La₂CuAlSe₅ (Cmc2₁) by DFT-r2SCAN -> electron density-of-states effective mass 1.1 m0, CB effective density of states at 300 K 2.8e+19 per cm³, energy of the next conduction band above the lowest one 0.23 eV, hole effective mass 0.64 m0, valence band DOS mass 0.85 m0, Nv at 300 K 2e+19 per cm³
Ag₂MgSiSe₄ (I4̄) by r2SCAN+rVV10 -> formation energy from the elements -0.60 eV/atom
CaIn₂O₄ (Cmcm), at 600 K by DFT-r2SCAN -> heat-carrier mean free path (median) 9.8 nm, v_median of heat-carrying phonons 3.0 km s⁻¹, median τph (heat carriers) 2.8 ps
ordered GeSe₀.₂₅S₀.₇₅ (P1̄), S interstitial (Sᵢ), in the growth that favours it most by r2SCAN+rVV10 with HSE06 band edges (remark: further charges may be stable) -> defect formation energy at mid-gap 1.82 eV
P-4m2 AlInAs2(001) [zincblende (100)] on I-42d CuAlTe2(001), fit 4 by r2SCAN+rVV10 with dielectric-dependent hybrid r2SCAN band edges (remark: not checked against measurements) -> valence band offset Ev(AlInAs₂) − Ev(CuAlTe₂) -0.57 eV, conduction band offset Ec(AlInAs₂) − Ec(CuAlTe₂) -1.21 eV
a-Ga-Al-O (cation ratio Ga:Al = 89:11) by r2SCAN+rVV10 (remark: a learned potential made the glass) -> density 5.018 g/cm^3, tensile modulus 116.807 GPa, average cation coordination number 4.558, average nearest-neighbor bond length 1.883 angstrom, E_form -2.133 eV/atom
trigonal Li₂ZrF₆ by optB88-vdW -> formation energy from the elements -3.64 eV/atom
Sr₂Pd₂Ag(100) surface (P4/mbm), 18.5 Å film by SevenNet-l3i5 (machine-learned potential) -> surface formation energy 0.48 J m-2
LaAuIn (Pnma) by DFT-r2SCAN -> V/N 25.6 Å^3/atom [experiment: LaAuIn (P-62m): volume = 24.79 Å³/atom (diffraction)]
Ba₃Ag₂Sn₇ (Cmmm) by DFT-r2SCAN -> width of the energy range where the principal components of Re ε differ in sign 0.00 eV, avg. Im ε_inter for λ from 800 to 2500 nm 45
Ba₂TiSnO₆ (Fm3̄m) by DFT-r2SCAN -> vibrational frequency with the highest IR intensity 243 cm⁻¹, IR intensity of the most intense mode 8572 km/mol, combined IR intensity of all vibrational modes 12966 km/mol, ωLO,max 689 cm⁻¹
Mg₆MnSe₈ (Fm3̄m) by DFT-r2SCAN -> centroid of the Mg-projected phonon DOS 206 cm⁻¹, centroid of the Mn-projected phonon DOS 209 cm⁻¹, centroid of the Se-projected phonon DOS 136 cm⁻¹
CaIn₂Ir₄Ge₄ (I4̄2m) by PET-OMAD-S (machine-learned potential) -> lowest Γ-point phonon frequency excluding acoustic modes (imaginary reported as negative) 51.00 cm⁻¹
NbIr3 (P63/mmc) by AM05 -> DOS near EF (about ±0.4 eV) 0.424 states/eV per atom
Pd₈Pt₂Ga (C2/m) by DFT-r2SCAN -> gallium electric field gradient (Vzz) -0.88 ×10²¹ V/m², EFG asymmetry parameter η at the Ga site 0.04, unsigned quadrupole coupling constant (QCC) of Ga 3.65 MHz, highest zero-field quadrupole resonance frequency of the Ga nuclei 1.83 MHz
Na₂Np₂VS₆ (C2/m) by r2SCAN shifted to the HSE06 gap -> computed excess of the optical onset over the energy gap 0.07 eV, lowest photon energy with direct absorption coefficient α_dir ≥ 10 μm⁻¹ 2.05 eV, optical absorption coefficient for vertical transitions at a wavelength of 589 nm 10 per μm, limiting efficiency of a 0.5-micrometre-thick solar cell based on the direct absorption spectrum 30.2 %
Zn4OTe3 (P-43m), +1.5% biaxial strain in the (001) plane by DFT-r2SCAN -> energy difference ΔE with respect to the unstrained lattice 2.380 meV/atom, direction-averaged in-plane stress σip (positive for tension) 1.067 GPa
Mn₂Se₃ (C2/m) by DFT-r2SCAN -> formation energy from the elements -0.78 eV/atom
Mg₃Pd₄Sb (R3̄m), neutral Mg monovacancy (V_Mg) (14-fold site), 32-atom cell, from the pure elements by rVV10 (remark: doubtful: it includes the strain energy of another functional's geometry) -> defect formation energy 1.67 eV
La₃Al (Pm3̄m) by DFT-r2SCAN -> ωp 4.2 eV, rms Fermi velocity 0.35 ×10⁶ m/s, D(EF) including both spins 1.69 per eV per atom, Eliashberg coupling constant λ 2.90, transport e-ph coupling strength (λtr) 2.67, energy below which phonons contribute 50% of the transport coupling constant λtr 6.2 meV [experiment: electron–phonon coupling constant = 0.88 (single crystal, by McMillan's formula, McMillan equation)]
Li₃SrAlO₄ (P1̄) by r2SCAN+U ΔSCF, scaled to measurement -> estimated position of the lowest-energy 4f–5d absorption of trivalent cerium 2.89 eV
TlSnVI₆ (P312) by r2SCAN+U+rVV10 -> unsigned quadrupole coupling constant (QCC) of V 0.068 MHz, highest zero-field quadrupole resonance frequency of the V nuclei 0.015 MHz, iodine electric field gradient (Vzz) -34.5 ×10²¹ V/m², EFG asymmetry parameter η at the I site 0.70, unsigned quadrupole coupling constant (QCC) of I 575 MHz, highest zero-field quadrupole resonance frequency of the I nuclei 160 MHz
Gd3Sn7 (Cmmm) by DFT-r2SCAN -> V/N 26.4 Å^3/atom [experiment: volume = 25.91 Å³/atom (diffraction)]
monoclinic Ga2S3 (Cc), Sb substituting for S (site 1 of 3), 1 in 24 by DFT-r2SCAN -> net magnetic moment of the simulation cell (spin only) 1 Bohr magnetons, maximum local spin moment 0.318 Bohr magnetons